tetragonal VPd₂Zn in P4/mmm, at the lattice parameters of VNi₂Zn by r2SCAN → mean distance to the nearest neighbour 2.516 Å, mean distance from the Pd site to its 12 nearest neighbours 2.540 Å
triclinic Dy₂Co(SO₄)₂(TeO₃)₂ (010) in P-1, terminated by O over O and OTe by r2SCAN+U (remark: 4f levels left out) → tensile surface stress averaged over directions 0.4 N/m
La4Cu in I4/m by r2SCAN → formation energy -0.06 eV per atom
orthorhombic Ba₃PO₂N₂H in Pnma, carriers: holes by HSE06 with spin-orbit coupling where it matters, averaged at 300 K, over all directions → mean hole mass in HSE06 2.41 mₑ
La3PdCu2In3 in P-62m by r2SCAN → plasma frequency 2.94 eV, rms Fermi velocity 3.67 ×10⁵ m/s, resistivity times mean free path 21.8 ×10⁻¹⁶ Ω m², lowest plasma frequency 2.24 eV, highest plasma frequency 3.99 eV, resistivity times mean free path along best axis 11.8 ×10⁻¹⁶ Ω m²
orthorhombic Ti₆MoAl₅ in Cmmm by r2SCAN → field gradient Vzz (Mo) 0.87 ×10²¹ V/m², field gradient's asymmetry (Mo) 0.73, quadrupole coupling size (Mo) 0.464 MHz, highest NQR line (Mo) 0.128 MHz
tetragonal Pt₅AlTe₂ in I4/mmm by r2SCAN+D4 → calculated band gap 0.00 eV
Sc2S3 in C2/c, neutral O interstitial, 30-atom cell, Sc-rich by LDA (remark: doubtful: it includes the strain energy of another functional's geometry) → formation energy -1.67 eV
body-centered cubic Nb (110) on rhombohedral Sb₂Te₂Se (0001) by r2SCAN+rVV10 → shortest distance across 2.71 Å, interface dipole 0.548 eV
monoclinic NiMo₂O₇ in C2/c by r2SCAN+U+rVV10 (remark: the magnetic order is undecided) → largest atomic moment 1.69 μB, magnetisation 0.21 T, lead of parallel spins over the best other order 0.0 meV per magnetic atom
tetragonal FeAuO₄ in I4₁md, evaluated at temperature T = 600 K by r2SCAN+U → median free path (heat carriers) 25 nm, median speed (heat carriers) 3.2 km/s, median lifetime (heat carriers) 6.5 ps
orthorhombic Ru₂Ge₃ (010) in Pbcn, terminated by 2 Ge over 2 Ru, from the bulk band edges by r2SCAN → surface ionization energy 4.17 eV
monoclinic La₂Rh₂Ga₃ in C2/m by r2SCAN → field gradient Vzz (La) -12.7 ×10²¹ V/m², field gradient's asymmetry (La) 0.69, quadrupole coupling size (La) 63.3 MHz, highest NQR line (La) 12.9 MHz, field gradient Vzz (Rh) 11.9 ×10²¹ V/m², field gradient's asymmetry (Rh) 0.18
GeS in R3m, (11-20) surface, 11.3 Å film by HSE06@PBE → surface electron affinity 3.83 eV; vs measured: GeS (Pnma): surface electron affinity = 4.11 eV (photoemission ionisation energy minus band gap)
monoclinic Na₃Mn₂CrSe₆ in C2/m by r2SCAN → field gradient Vzz (Mn) 0.57 ×10²¹ V/m², field gradient's asymmetry (Mn) 0.08, quadrupole coupling size (Mn) 4.54 MHz, highest NQR line (Mn) 1.36 MHz, field gradient Vzz (Cr) 0.54 ×10²¹ V/m², field gradient's asymmetry (Cr) 0.06
triclinic Hf₂Se₄I₃Br in P1 by rVV10 → formation energy -1.04 eV per atom
N2H9InP2O8 in Fdd2 by r2SCAN → bulk modulus 82 GPa
trigonal AgCuAl₄ in P3m1, neutral aluminum-on-copper antisite defect (Al_Cu), 24 atoms per supercell, pure elements as reference by HSE06 (remark: doubtful: it includes the strain energy of another functional's geometry) → formation energy -0.23 eV
hexagonal LaIr₂Zn₃ in P6/mmm by r2SCAN → states at Fermi level with spin-orbit coupling 0.39 per eV per atom, cohesive energy with spin-orbit coupling 4.06 eV/atom
orthorhombic Ca₂Pt₄Zn₃ in Cmce by r2SCAN → field gradient Vzz (Ca) 1.11 ×10²¹ V/m², field gradient's asymmetry (Ca) 0.14, quadrupole coupling size (Ca) 1.10 MHz, highest NQR line (Ca) 0.235 MHz
C32H32N2 in P-1 by r2SCAN+rVV10 → gap slope with pressure -69.0 meV/GPa, calculated gap slope with log volume 0.92 eV, calculated least direct gap slope with log volume 0.83 eV, hydrostatic bulk modulus 13.4 GPa
Ba2ZnWO6 in Fm-3m by rVV10 → lattice constant a 8.220 Å; vs measured: a = 8.118 Å (powder XRD)
monoclinic C₁₈H₁₆N₂S₄ in P2₁/c by r2SCAN+rVV10 shifted to the HSE06 gap → refractive index at 589 nm (along b) 1.96, refractive index at 589 nm (at 36° from c) 1.98, refractive index at 589 nm (at 51° from a) 2.12
monoclinic Ni₂RhCu₅ in C2/m by r2SCAN → states at the Fermi level 0.94 per eV per atom
orthorhombic YPd₄ in Imma by r2SCAN → colour CIELAB (L*) 78, colour CIELAB (a*) 1, colour CIELAB (b*) 1, colour CIELAB (C*) 1
monoclinic AlTeS₃ in P2₁/c, evaluated at temperature T = 300 K by r2SCAN+rVV10 → lattice thermal conductivity (a) 0.77 W/(m K), lattice thermal conductivity (b) 0.96 W/(m K), lattice thermal conductivity (c) 1.6 W/(m K)
rhombohedral Na₃MnCr₃O₈ in R-3m by r2SCAN+U → largest spin moment within a sphere 2.71 μB
tetragonal Pt₆Cu₂In in P4₂/mnm by r2SCAN → interband ε2 (3 eV) 12, interband ε2 (5 eV) 5.2
orthorhombic HfZrTi₆N₈ in Fmmm by PBEsol → formation energy -1.92 eV per atom
xenotime YPO4 in I41/amd, S on O's site by r2SCAN with HSE06 band edges (remark: further charges may be stable) → emission width at 300 K (electron capture at charge +2) 1.12 eV
monoclinic Rb₂TiI₄Cl₂ in C2/m by r2SCAN+rVV10 → energy above hull 26 meV/atom, cohesive energy 3.21 eV/atom, density 4.20 g/cm³, formation energy with spin-orbit coupling -1.535 eV/atom
triclinic Ga₂Si₂O₇ in P-1 by r2SCAN → density 4.22 g/cm³, cohesive energy 5.74 eV/atom